Computed values

Crystal & Symmetry & System & Method & Remark & Result & experimental value \\
\hline
Ca2LaRuO6 & P-1 & - & r2SCAN meta-GGA & - & rms vibrational amplitude of calcium along a single axis at T = 298 K 0.090 Å; rms vibrational amplitude of lanthanum along a single axis at T = 298 K 0.075 Å; rms vibrational amplitude of ruthenium along a single axis at T = 298 K 0.058 Å; rms vibrational amplitude of oxygen along a single axis at T = 298 K 0.092 Å & - \\
AlBGa2P4 & R3m, No. 160 & -1.5% biaxial strain in the (11-20) plane & DFT (PBEsol) & - & minimum optical phonon frequency ω_min at the Γ point (imaginary modes negative) 66.27 cm⁻¹ & - \\
magnesium tetraphosphide & P21/c, No. 14 & - & PET-MAD-S 1.6 (machine-learned potential) & - & lattice thermal conductivity at room temperature, averaged over x, y and z 7.875 W m-1 K-1; directionally averaged lattice thermal conductivity at room temperature without isotope scattering 7.948 W m-1 K-1 & - \\
Ba2ZnMoN4 & Pmmn & - & r2SCAN meta-GGA & - & position of the strongest Raman peak 900 cm⁻¹; percent area of the most intense Raman band 24; absolute Raman scattering efficiency of the strongest line 660 ×10⁻⁹ per cm per sr; total Raman scattering efficiency S 2800 ×10⁻⁹ per cm per sr; ⟨ε∞⟩ 5.98 & - \\
ZrTi3Fe2As3 & Amm2 & - & r2SCAN meta-GGA & - & bulk modulus B0 143 GPa & - \\
HfS2(0001)/YBO3(100) junction & - & - & r²SCAN+rVV10 with HSE06 band edges & - & band offset VBM(film) − VBM(substrate) 0.27 eV; band offset CBM(film) − CBM(substrate) -5.00 eV & - \\
Na4Pb & I4/m, No. 87 & - & r2SCAN meta-GGA & - & ρλ along the worst axis 68.7 ×10⁻¹⁶ Ω m² & - \\
Sc5CoCu2 & Pbam & - & r2SCAN meta-GGA & - & total magnetic moment per atom 0.01 μB per atom & - \\
Cl6KTl2V & R-3, No. 148 & - & r²SCAN+U+rVV10 & - & calculated energy gap 1.40 eV & - \\
AlNi2O4 & Fd-3m, No. 227 & - & HSE06 hybrid DFT & - & calculated bandgap Eg for a single spin orientation 5.13 eV & - \\
CCePRu2 & Cmcm, No. 63 & - & r2SCAN meta-GGA & - & bulk modulus B0 189 GPa & - \\
bismuth sulfide & R-3c, No. 167 & -0.8% uniaxial strain along [0001] & r2SCAN meta-GGA & - & average volume per atom 27.8 A^3/atom & unstrained Bi2S3 (Pnma): volume = 25.11 Å³/atom (diffraction) \\
(010) As3Ga2InTeZn surface & Pmn21, No. 31 & - & HSE06, as a correction to r²SCAN+rVV10 & - & surface ionization energy I from DFT-HSE06 5.09 eV; depth of the HSE06 conduction band minimum below the vacuum level 4.03 eV & - \\
VNi & P21/m & -1.6% uniaxial strain along [010] & HSE06 hybrid DFT & - & minimum optical phonon frequency ω_min at the Γ point (imaginary modes negative) 130.0 cm⁻¹ & - \\
Co2PdZr2 & P4/mbm, No. 127 & - & r²SCAN with spin–orbit coupling & - & cobalt orbital moment m_orb for S ∥ c 0.040 μB; Co orbital moment for magnetization along the a axis 0.049 μB & - \\
perovskite calcium ferrate(IV) & Pnma, No. 62 & - & r²SCAN+U & - & shear elastic modulus 88 GPa; tensile modulus 226 GPa & - \\
gallium vanadate & C2/m, No. 12 & point defect Ga_V & r²SCAN with HSE06 band edges & further charges may be stable & zero-phonon line for electron capture in charge state -1 1.92 eV; lattice reorganization energy λ (e⁻ capture, initial q = -1) 1.08 eV; mean phonon energy of the q → q − 1 electron-capture transition with q = -1 48 meV; lower-bound estimate of the Huang–Rhys parameter S for electron trapping in charge state -1 22.7; PL band maximum ħω_max for radiative capture of a CBM electron in charge state -1 0.84 eV & - \\
Ca2YRhO6 & P21/c & - & r2SCAN meta-GGA & - & crystal density 4.82 g/cm3 & - \\
Sc2Ni2Si & Immm & -2.25% biaxial strain in the (001) plane, other dimensions held & r2SCAN meta-GGA & - & minimum optical phonon frequency ω_min at the Γ point (imaginary modes negative) 169.8 cm⁻¹ & - \\
Ag2Au2Ca & I4/mmm, No. 139 & - & r2SCAN meta-GGA & - & calculated band gap with SOC 0.00 eV & - \\
ordered ZnSnSb0.5As1.5 & C2, No. 5 & - & r²SCAN with spin–orbit coupling & The undoped crystal's own electrons and holes change the coefficient by 10 μV/K or more up to 10¹⁸ per cm³ at 300 K, up to 10¹⁹ at 600 K and up to 10¹⁹ at 900 K, and the second set's often at heavier doping and lower temperature too. Those values, of which some even have their sign reversed, hang on the gap, and on giving electrons and holes the same relaxation time. r2SCAN usually makes a gap too narrow. HSE06 gives these bands a gap of 0.46 eV & Seebeck coefficient S of the undoped material at room temperature -135 uV/K; Seebeck coefficient S of the undoped material at 600 K -95 uV/K; Seebeck coefficient S of the undoped material at 900 K -95 uV/K & - \\
MoO6Sc2 & P42/mnm, No. 136 & - & r2SCAN meta-GGA & - & r.m.s. amplitude of thermal vibration of Sc along the c-axis at T = 298 K 0.063 Å; root-mean-square displacement of scandium perpendicular to the c axis at 298 K 0.087 Å; r.m.s. amplitude of thermal vibration of Mo along the c-axis at T = 298 K 0.056 Å; root-mean-square displacement of molybdenum perpendicular to the c axis at 298 K 0.074 Å; r.m.s. amplitude of thermal vibration of O along the c-axis at T = 298 K 0.072 Å; root-mean-square displacement of oxygen perpendicular to the c axis at 298 K 0.081 Å & - \\
N3Sn4Sr12 & P4/mmm, No. 123 & - & r2SCAN meta-GGA & - & number of interstitial electrons per formula unit 0.42 & - \\
InO6ReSr2 & P21/c, No. 14 & - & r2SCAN meta-GGA & - & root mean square displacement (RMSD) of Sr along the crystallographic a axis at 298 K 0.086 Å; root-mean-square displacement of strontium atoms along b at 298 K 0.088 Å; r.m.s. amplitude of thermal vibration of Sr along the c-axis at T = 298 K 0.085 Å; root mean square displacement (RMSD) of In along the crystallographic a axis at 298 K 0.061 Å; root-mean-square displacement of indium atoms along b at 298 K 0.059 Å; r.m.s. amplitude of thermal vibration of In along the c-axis at T = 298 K 0.060 Å & - \\